Computed values

compound & symmetry & system & functional & remark & result & observed \\
\hline
ScPd$_{3}$B & Pm$\bar{3}$m & - & DFT (PBEsol) & - & near-Fermi-level density of states (DOS, window half-width ≈ 0.2 eV) 0.739 states/eV per atom; G$_{VRH}$ 21.85 GPa; modulus of elasticity (Hill average) 62.88 GPa; second-order elastic constant C$_{11}$ 282.4 GPa; second-order elastic constant C$_{12}$ 117.5 GPa; second-order elastic constant C$_{44}$ 4.86 GPa & - \\
BaAuBiSe$_{3}$(100) slab & P2$_{1}$/m & 8.4 Å thin film & DFT (PBEsol) & - & work function Φ 4.49 eV & - \\
Mg$_{2}$TaN$_{3}$(111) slab & C2/m & MgTaN$_{2}$-terminated, with N beneath, from the bulk band edges & DFT (r2SCAN) & - & E$_{vac}$ − E$_{CBM}$ 2.73 eV & - \\
PdPt$_{2}$Bi$_{2}$ & R$\bar{3}$m & +2% (0001) biaxial strain & DFT (r2SCAN) & without LO-TO splitting & highest Γ-point phonon frequency 165 1/cm & - \\
PuGa$_{4}$ & Imma & - & DFT (r2SCAN) & - & largest spin magnetic moment in an atom-centered sphere 5.00 μB & - \\
LaCrRuO$_{6}$ & P$\bar{1}$ & - & r2SCAN+U & - & 4d-projected electron count per Ru site in the occupied bands 5.5; centroid of the occupied Ru 4d PDOS (E$_{VBM}$ = 0) -4.26 eV; 2p-projected electron count per O site in the occupied bands 4.8; centroid of the occupied O 2p PDOS (E$_{VBM}$ = 0) -3.24 eV & - \\
Li$_{2}$MgSiS$_{4}$ & I$\bar{4}$ & -2% (001) biaxial strain & hybrid DFT (HSE06) & - & calculated direct gap E$_{g}$,dir 4.780 eV; E(ε) − E(0) 2.358 meV per atom; mean in-plane stress (negative in compression) -0.932 GPa & - \\
Cd$_{6}$Au & R$\bar{3}$ & - & SevenNet-l3i5 (machine-learned potential) & without LO-TO splitting & highest Γ-point phonon frequency 133 1/cm & - \\
Ba$_{4}$Al$_{7}$Ge$_{16}$ & P$\bar{4}$3n & - & DFT (r2SCAN) & - & total magnetic moment per atom 0.00 μ_B/atom & - \\
Ca$_{4}$PbPo$_{5}$ & I4/mmm & - & r2SCAN+rVV10 & - & energy separation between the two highest valence bands 0.52 eV & - \\
RaSrSmCu$_{3}$O$_{6}$ & P4mm & - & hybrid DFT (HSE06) & 4f levels left out & calculated minimum vertical gap between the valence and conduction bands 2.51 eV & - \\
YInO$_{2}$S & P4mm & - & DFT (PBEsol) & - & second-order elastic constant C$_{33}$ 165.0 GPa; second-order elastic constant C$_{44}$ 21.47 GPa; ν$_{H}$ 0.325; polycrystalline longitudinal sound velocity 5.363 km s⁻¹; speed of sound (shear waves, polycrystal) 2.730 km s⁻¹; elastic-constant Debye temperature T$_{D}$ 351.3 K & - \\
MnB$_{4}$ & Immm & - & DFT (r2SCAN) & - & rigidity modulus 258 GPa; elastic modulus 594 GPa; transverse contraction ratio 0.15; crystal density 4.48 g/cm^3; K 278 GPa; A$_{U}$ 0.40 & MnB4 (monoclinic): density = 4.45 g/cm³ (theoretical density from lattice); MnB4 (monoclinic, Peierls-distorted, P21/c): bulk modulus = 254 GPa (synchrotron powder X-ray diffraction in diamond anvil cell) \\
BaMg$_{2}$Tl$_{2}$ & I4/mmm & - & DFT (r2SCAN) & - & λ at the reflectance dip 400 nm; reflectivity at the dip wavelength 43 % & - \\
CaLa2SnN & P4/mmm & - & r2SCAN+rVV10 & - & absorption cross section per particle volume (C$_{abs}$/V) for a small sphere immersed in water, 400 to 700 nm 13 μm²/μm³; absorption cross section per particle volume (C$_{abs}$/V) for a small sphere immersed in water, 700 to 1350 nm 8.7 μm²/μm³ & - \\
Mg6CdZnO8 & P4/mmm & holes & r2SCAN with spin–orbit coupling & - & max. power factor/τ (T = 300 K) 6.9 ×10¹⁰ W/(m K² s); max. power factor/τ (T = 600 K) 13 ×10¹⁰ W/(m K² s); max. power factor/τ (T = 900 K) 26 ×10¹⁰ W/(m K² s) & - \\
CsRbNaSb & P-3m1 & - & hybrid DFT (HSE06) & - & calculated band gap 0.98 eV & - \\
La$_{6}$Os$_{2}$PtBr$_{3}$ & C2/m & - & r2SCAN+rVV10 & - & imaginary part of the interband dielectric function at 3 eV 12; imaginary part of the interband dielectric function at 5 eV 7.1 & - \\
monoclinic ZrO$_{2}$ & - & Al-on-Zr substitution complexed with a Ga-on-Zr substitution & hybrid DFT (HSE06) & the host may rearrange around Al_Zr–Ga_Zr(+2); the host may rearrange around Al_Zr(+1); the host may rearrange around Ga_Zr(+1) & association energy for Al$_{Zr}^{+1}$ + Ga$_{Zr}^{+1}$ -> (Al$_{Zr}$–Ga$_{Zr}$)$^{+2}$ (energy cost of separating the pair) 1.64 eV & - \\
SrCaPb$_{2}$O$_{6}$ & Pmc2$_{1}$ & in the unit cell of SrCaTi$_{2}$O$_{6}$ & DFT (PBEsol) & - & lowest optical phonon frequency at Γ (imaginary shown as negative) 39.46 1/cm; mean high-frequency relative permittivity 5.126; zero-frequency electronic refractive index (directional average) 2.264 & - \\
NaPrTe2 & Fd-3m & Pr vacancy & r2SCAN+rVV10 with HSE06 band edges & further charges may be stable; 4f levels left out & transition level ε(-2/-3) measured from the VBM 0.84 eV; transition level ε(-2/-3) measured down from the CBM 0.79 eV & - \\
Mg$_{4}$IrPtAl$_{2}$ & P$\bar{6}$m2 & - & rev-vdW-DF2 & - & ΔH$_{f}$ -0.62 eV/atom & - \\
C9H18O5 & P21 & - & r2SCAN+rVV10 & - & average volume per atom 7.2 Å³/atom & - \\
Sc$_{3}$SnTe$_{2}$ & C2/m & - & r2SCAN+rVV10 & - & avg. Bader vol. (Sc) 12.5 Å3; avg. Bader vol. (Sn) 38.0 Å3; avg. Bader vol. (Te) 38.2 Å3 & - \\